Computed values

r2SCAN+U predicts that Fr3CaMn2F9 (space group P-3m1) has a sizes of spin moments (with spin-orbit coupling, Mn) of 4.31 μB.
DFT (PBEsol) predicts that RbTlPb2Cl6 (space group R3) has an energy of formation of -1.32 eV per atom.
PET-OMat-S (machine-learned potential) gives ordered Bi3Te1.5S2.5 (space group Cm) (remark: doubtful: it includes the strain energy of another functional's geometry) an energy of mixing from Bi3Te4 and Bi3S4 in the R-3m structure of 10.72 meV/atom.
DFT (r2SCAN) gives Sc5Co6Al (space group Cmmm) an electrons per atom (filled shells, Sc 3d) of 2.0, a band centre from the Fermi level (filled shells, Sc 3d) of -1.77 eV, an electrons per atom (filled shells, Co 3d) of 7.9, a band centre from the Fermi level (filled shells, Co 3d) of -1.68 eV, an electrons per atom (filled shells, Al 3p) of 2.6 and a band centre from the Fermi level (filled shells, Al 3p) of -3.05 eV.
DFT (r2SCAN) gives KNaZnO2 (space group C2/c) a strongest infrared line of 334 cm-1, a strongest infrared line's intensity of 603 km/mol, a total infrared intensity of 1734 km/mol and a highest polar longitudinal frequency of 557 cm-1.
DFT (r2SCAN) predicts that KY2Ti2O5S2 (space group P4/mmm) has a wavelength (dip in reflectance) of 660 nm and a reflectance (dip in reflectance) of 8 %.
hybrid DFT (HSE06) gives Bi4As2S3 (space group P-3m1) a computed band gap of 0.91 eV.
r2SCAN+rVV10 gives Ba2SrBiN (space group P4/mmm) an elastic constant (C11) of 89.5 GPa, an elastic constant (C12) of 15.4 GPa, an elastic constant (C13) of 22.7 GPa, an elastic constant (C33) of 89.3 GPa, an elastic constant (C44) of 35.7 GPa and an elastic constant (C66) of 23.3 GPa.
Experiment gives GaF3 (R-3c) a volume of 11.77 Å³/atom (293 K, diffraction). DFT (r2SCAN) predicts that GaF3 (space group Im-3) has a volume of 12.1 Å³ per atom.
DFT (r2SCAN) gives Ti2Co (space group Cmcm) a permittivity at 633 nm (ε1) of 4.7 and a permittivity at 633 nm (ε2) of 23.
CHGNet 0.3.0 (machine-learned potential) gives Nb3Ru (space group Fm-3m) (5 GPa) (remark: without LO-TO splitting) a top optical phonon of 134 cm⁻¹.
In experiments on CsLu7Se11 (Cmce), a = 15.849, b = 13.858, c = 19.509 Å (293 K, diffraction, on the paper's own axes). rVV10 predicts that CsLu7Se11 (space group Cmce) has a lattice constant a of 16.004 Å, a lattice constant b of 14.016 Å and a lattice constant c of 19.708 Å.
r2SCAN+rVV10 with HSE06 band edges predicts that Bi2O3(11-1) (P21/c) with a SnS2(0001) (P-3m1) overlayer has a valence offset (film less substrate) of -1.32 eV and a conduction offset (film less substrate) of -2.10 eV.
DFT (r2SCAN) gives LiNd2RhO6 (space group P21/c) a site moments without 4f moments (Rh) of 0.91 μB.
r2SCAN+U+rVV10 predicts that Ga2TiO4Se (space group Ibam) has an energy of formation of -2.24 eV per atom.
DFT (PBEsol) predicts that strontium-site rhodium in scheelite-type strontium molybdate(VI) (space group I41/a) (1 in every 4 substituted) has a substitution energy of 8.63 eV.
r2SCAN + SOC predicts that Ga2Te2S (space group Imm2) has a valence split off energy of 0.56 eV, a valence spin splitting of 7 meV, a valence spin splitting coefficient α of 0.35 eV Å and a conduction spin splitting of 18 meV.
DFT (PBEsol) predicts that Ga4AlP3As2 (space group R3m) (+3% (10-10) biaxial strain, out-of-plane dimension fixed) has an energy relative to the unstrained cell of 21.40 meV/atom and a mean in-plane stress, positive in tension of 5.050 GPa.
DFT (r2SCAN) predicts that Y3Ir4Sn4 (space group Immm) has a mean Bader basin volume (Y) of 15.9 Å³, a mean Bader basin volume (Ir) of 25.5 Å³ and a mean Bader basin volume (Sn) of 22.1 Å³.
DFT (r2SCAN) predicts that GdNiIn2 (space group Cmcm) has an electrons per atom (filled shells, Gd 5d) of 2.2, a band centre from the Fermi level (filled shells, Gd 5d) of -2.35 eV, an electrons per atom (filled shells, Gd 4f) of 7.0, a band centre from the Fermi level (filled shells, Gd 4f) of -5.63 eV, an electrons per atom (filled shells, Ni 3d) of 8.9 and a band centre from the Fermi level (filled shells, Ni 3d) of -1.77 eV.
DFT (r2SCAN) predicts that a (110)-oriented Hf2Al3 surface (space group Fdd2) has a surface energy of 2.05 J/m².
AM05 predicts that a neutral N vacancy in LaAuN (space group P4/nmm) (24-atom cell, from the pure elements) (remark: doubtful: it includes the strain energy of another functional's geometry) has a defect formation energy of 1.05 eV.
DFT (r2SCAN) gives SrLa2NiTe5 (space group Cm) a largest atomic moment of 1.12 μB, a magnetisation of 0.00 T and a lead of parallel spins over the best other order of -59 meV per magnetic atom.
DFT (r2SCAN) predicts that MnNi3Ga2 (space group P-3m1) (-1.5% biaxial strain in the (0001) plane) has a density of states within about 0.2 eV of the Fermi level of 0.581 states/eV per atom, a spin polarisation near the Fermi level of -28.21 %, a largest spin moment on one atom of 3.757 μB, an energy relative to the unstrained cell of 6.250 meV/atom and a mean in-plane stress, positive in tension of -5.689 GPa.
r2SCAN+U gives Y3MnO6 (space group P1) (remark: the magnetic order is undecided) a net moment of 0.40 μB per atom.
hybrid DFT (HSE06) gives CsMnBi (space group P4/nmm) an electronic permittivity of 8.20, a refractive index of 2.86, a birefringence of 0.561, a reflectance below the gap of 0.233 and an electronic polarisability of 17.8 Å³ per formula unit.
DFT (r2SCAN) predicts that antisite gallium on the zinc site in a-O0.5714In0.1429Ga0.1429Zn0.1429 (site-averaged) (remark: the same calculation in HSE06 failed its lab check; a learned potential made the glass; only 1 of 6 sites gave a value) has a transition level above valence band (+1/-1) of 2.15 eV.
r2SCAN+rVV10 predicts that Nb3Br8 (space group P-3m1) has a rms displacement along one axis at 0 K (Nb) of 0.035 Å and a rms displacement along one axis at 0 K (Br) of 0.044 Å.
DFT (r2SCAN) predicts that NbW3Mo4 (space group Pmmm) has a unscreened plasma energy of free electrons of 7.34 eV, a least unscreened plasma energy over polarisations of 7.25 eV, a lowest plasmon of 15.28 eV, a plasmonic quality −ε1/ε2 at 633 nm of 0.07, a sunlight absorbed by an opaque piece of 36 % and a daylight through a 10 nm film of 18 %.
HISS predicts that a neutral Rh vacancy (site 1 of 2) in Rh3Ni (space group I4/mmm) (32-atom cell) has a density of states within about 0.4 eV of the Fermi level of 0.492 states/eV per atom, a spin polarisation near the Fermi level of -22.60 % and a largest spin moment on one atom of 1.383 μB.
r2SCAN + SOC predicts that electrons in Bi4Se3S3 (space group Pmc21) (remark: The undoped crystal's own electrons and holes change the coefficient by 10 μV/K or more up to 10¹⁸ per cm³ at 900 K, and the second set's often at heavier doping and lower temperature too. Those values hang on the gap, and on giving electrons and holes the same relaxation time. r2SCAN usually makes a gap too narrow. HSE06 gives these bands a gap of 1.11 eV) has a Seebeck coefficient at 300 K (doping 1e+18 per cm³) of -503 μV/K, a Seebeck coefficient at 300 K (doping 1e+19 per cm³) of -307 μV/K, a Seebeck coefficient at 300 K (doping 1e+20 per cm³) of -124 μV/K and a Seebeck coefficient at 300 K (doping 1e+21 per cm³) of -24 μV/K.
DFT (PBEsol) gives TiPd2In (space group P4/mmm) a density of states within about 0.2 eV of the Fermi level of 0.579 states/eV per atom, a mean Fermi velocity of 3.383 10⁵ m/s, a Drude plasma energy (mean over directions) of 3.866 eV, a Drude plasma energy (in the basal plane) of 4.302 eV, a Drude plasma energy (along c) of 2.798 eV and a resistivity times mean free path, ρλ (mean over directions) of 16.20 10⁻¹⁶ Ω m².